Calculated properties

DFT (r2SCAN) predicts that Ag1 Al1 Au4 Mg2 [R-3m] has an Ag 4d orbital occupancy per atom of 9.9, an occupied Ag 4d band centre relative to E_F of -4.87 eV, an Au 5d orbital occupancy per atom of 9.8, an occupied Au 5d band centre relative to E_F of -5.18 eV, an Al 3p orbital occupancy per atom of 2.9 and an occupied Al 3p band centre relative to E_F of -4.20 eV.
r2SCAN+rVV10 predicts that Ca1 Cu1 Se2 Te1 Y1 [Cmcm] has a m_h* (∥ a) of 0.22 m0 and a m_h* (∥ c) of 1.1 m0.
r2SCAN with HSE06 band edges gives S on the P site (SP) in In1 P1 S1 Zn1 [R3m] (in the growth environment that most promotes this defect) a defect formation enthalpy with the Fermi energy at midgap of -0.07 eV.
DFT (r2SCAN) gives TiGe2 deposited on CdTe(001) a specific interfacial energy of 0.89 J/m2.
DFT (r2SCAN) gives Co1 Ge2 Pb3 Sc3 [P-62m] a net spin moment of 0.14 μB per atom.
DFT (r2SCAN) predicts that the (100) surface of Y12Co6Si [Im-3] has a work function of 3.03 eV.
PET-OMat-S (machine-learned potential) gives BaCa2SeO6 [R-3] (+2% biaxial strain in the (0001) plane) a lowest optical-branch frequency at the BZ center (negative for an imaginary mode) of 71.59 1/cm.
DFT (LDA) predicts that Cu2 Na1 P1 Se4 [I-42m] has a m_e* of 0.13 m0.
r2SCAN+rVV10 gives Ba3As2O [Pbam] an electric field gradient V_zz at O of -3.47 ×10²¹ V/m², an O-site field-gradient asymmetry parameter of 0.15, an unsigned quadrupole coupling constant (QCC) of O of 2.15 MHz and a highest-frequency O NQR line of 0.641 MHz.
r2SCAN and r2SCAN+rVV10 gives TlGaTe2 (thallium gallium telluride) [I4/mcm] a static k value of 31.5.
r2SCAN+U predicts that Ni2SiO4 [Pnma] has a maximum local moment m_max of 1.72 Bohr magnetons, a spontaneous magnetization of 0.00 T and an energy of the lowest non-ferromagnetic order relative to the ferromagnetic state of -4 meV per magnetic atom. As measured, it has an ordered moment of 2.08 μB (for Ni, 2 K, neutron powder diffraction).
r2SCAN shifted to the HSE06 gap gives Cl1 O2 Pu1 Sr1 [P21/m] a long-wavelength refractive index of 1.91, an optical dielectric constant of 3.64, a real refractive index (589 nm) of 2.03, an optical anisotropy Δn in the long-wavelength limit of 0.112, an optical birefringence at 589 nm of 0.248 and a photon energy at which the direct absorption coefficient reaches 1 μm⁻¹ of 2.33 eV.